Zr4B2TeSe (P-6m2) by DFT-HSE06 => computed band gap 0.0 eV
SrCu2GaAl2 (Cmcm) by DFT-r2SCAN => mean Bader charge (Sr) 1.30 e, mean Bader charge (Cu) -1.16 e, mean Bader charge (Ga) -0.73 e, mean Bader charge (Al) 0.88 e
MgGeTeO6 (P-31c), Li on Mg's site by DFT-HSE06 (remark: further charges may be stable) => transition level above valence band (0/-1) 0.81 eV, transition level below conduction band (0/-1) 3.92 eV
rutile germania, oxygen divacancy (V(O)–V(O)) by DFT-r2SCAN (remark: v_O–v_O(+4) may not be converged) => metastable transition level above valence band (+4/+3) 1.02 eV
Rb3RuO5 (P3121) by DFT-r2SCAN => other spins edge below the valence band top 0.05 eV, other spins edge above the conduction band bottom 0.00 eV
actinium trichloride (AcCl3) (No. 176), interstitial lithium atom (Li(i)) by r2SCAN+rVV10 with HSE06 band edges (remark: further charges may be stable) => transition level above valence band (+1/0) 5.82 eV, transition level below conduction band (+1/0) 0.55 eV
La4SnGeO (Cmcm) by DFT-r2SCAN => magnetisation 0.081 T, spin polarisation at Fermi level 55 %
Pr3TiSb5 (No. 193) by DFT-r2SCAN => superconducting gap without 4f moments 0.052 meV, London penetration depth without 4f moments 73 nm, coherence length without 4f moments 1500 nm, Sommerfeld coefficient with phonon enhancement 11 mJ/(K² mol of formula units), states of both spins at Fermi level 0.38 per eV per atom, plasma energy 3.3 eV
wurtzite gallium(III) nitride by GAM (remark: without LO-TO splitting) => highest zone-center phonon 640 cm-1 [lab value: highest zone-centre phonon = 692 cm⁻¹ (300 K, inelastic x-ray scattering)]
BaCaZnP2 (Cmc21) by r2SCAN+rVV10 => highest phonon frequency 323 cm-1, highest longitudinal phonon frequency at gamma 323 cm-1, mean phonon frequency 176 cm-1, Debye temperature of the mean phonon frequency 338 K, widest phonon gap 0 cm-1, zero point energy 32.7 meV/atom
Rb2K2OI2 (No. 139), iodine vacancy (V(I)), growth conditions most conducive to defect formation by r2SCAN+rVV10 with HSE06 band edges => formation energy with Fermi level in mid gap 0.37 eV
ZnSc2S4 thiospinel, valence-band holes by r2SCAN + SOC (remark: The undoped crystal's own electrons and holes change the coefficient by 10 μV/K or more up to 10¹⁸ per cm³ at 900 K, and the second set's often at heavier doping and lower temperature too. Those values hang on the gap, and on giving electrons and holes the same relaxation time. r2SCAN usually makes a gap too narrow. HSE06 gives these bands a gap of 1.53 eV) => Seebeck coefficient at 300 K (doping 1e+18 per cm³) 534 μV/K, Seebeck coefficient at 300 K (doping 1e+19 per cm³) 339 μV/K, Seebeck coefficient at 300 K (doping 1e+20 per cm³) 166 μV/K, Seebeck coefficient at 300 K (doping 1e+21 per cm³) 56 μV/K
Rb3Au3Sb2 (No. 166) by r2SCAN + SOC (remark: The undoped crystal's own electrons and holes change the coefficient by 10 μV/K or more up to 10¹⁸ per cm³ at 900 K, and the second set's often at heavier doping and lower temperature too. Those values hang on the gap, and on giving electrons and holes the same relaxation time. r2SCAN usually makes a gap too narrow. HSE06 gives these bands a gap of 1.46 eV) => undoped conductivity over relaxation time (a, 900 K) 0.0082 ×10¹⁸ per Ω m s, undoped conductivity over relaxation time (c, 900 K) 0.0041 ×10¹⁸ per Ω m s
K2SrCdP2 (No. 26) by r2SCAN+rVV10 => volume 26 Å³/atom
ZrTi4Se10 (No. 164), P = 4 GPa by HSE06+D3(BJ) => volume 19 Å³/atom
AgSn4 (P4/nbm) by DFT-r2SCAN => colour CIELAB (L*) 90, colour CIELAB (a*) 1, colour CIELAB (b*) 2, colour CIELAB (C*) 3
TiVMn2 (No. 123) by DFT-r2SCAN => interband ε2 (3 eV) 21, interband ε2 (5 eV) 9.9
LaHPo (No. 187) by r2SCAN + SOC => r2SCAN gap with the coupling 1.34 eV
K2PbSnSb2 (No. 156), fixed K2PbSnAs2 cell by PET-OMat-S (machine-learned potential) => lowest optical phonon at the zone centre (negative if imaginary) 34.90 cm⁻¹
gadolinium niobate (GdNbO4) (No. 15) by DFT-r2SCAN => magnetic moment 0.0 μB/atom
LiMn2(PO4)2·2H2O (P1) by r2SCAN+U => hole mass (at 16° from c) 22 m_e, hole mass (at 13° from [1−10]) 44 m_e
Mn3Au4 (No. 139) by DFT-PBEsol (remark: not the ground state) => magnetic moment 1.6 μB/atom
BaHfSi3O9 (P-6c2), Ba vacancy by DFT-HSE06 (remark: further charges may be stable) => transition level above valence band (-1/-2) 0.89 eV, transition level below conduction band (-1/-2) 5.59 eV
IrPSe (No. 31) by DFT-r2SCAN => energy above hull 48 meV/atom, cohesive energy 5.06 eV/atom, density 9.80 g/cm³, formation energy with spin-orbit coupling -0.701 eV/atom [lab value: IrPSe (pyrite type, P213): density = 10.3 g/cm³ (298 K, ordered, X-ray density)]
KTl2SeF (P21/m) by r2SCAN+rVV10 => hole density of states mass 2.3 m_e, effective density of valence states at 300 K 8.7e+19 per cm³, distance to the next valence band 0.04 eV
K2Pa2PuTe6 (C2/m) by r2SCAN+rVV10 => volume 39 Å³/atom
Ge2Si (I4/mmm) by r2SCAN-L => formation energy 0.6 eV/atom
C12H6O2Br4 (No. 5) by r2SCAN+rVV10 shifted to the HSE06 gap => refractive index at long wavelengths 1.90, electronic permittivity 3.62, refractive index at 589 nm 1.97, birefringence at long wavelengths 0.358, birefringence at 589 nm 0.417, Abbe number 18
Ir7Cu (No. 225), fixed Pt7Cu cell by DFT-r2SCAN (remark: doubtful) => density of states within about 0.2 eV of the Fermi level 1.402 states/eV per atom
Ba2NiZn (R3m) by r2SCAN+DMFT at 600 K with a fixed double counting, paramagnetic => paramagnet's gap by DMFT 0.0 eV, mass enhancement by DMFT 1.04, electronic heat capacity coefficient γ by DMFT, per formula unit 5.4 mJ/(mol K²), largest instantaneous local moment along one axis by DMFT 0.82 μB, paramagnet's largest lasting local moment along one axis by DMFT 0.02 μB
K2Sr(SO4)2 (R-3m) by DFT-r2SCAN => energy above hull 0.0 meV/atom, cohesive energy 4.70 eV/atom, density 3.32 g/cm³ [lab value: density = 3.32 g/cm³ (kalistrontite, from X-ray cell)]
W2ReTc (No. 225) by DFT-r2SCAN => computed band gap 0.0 eV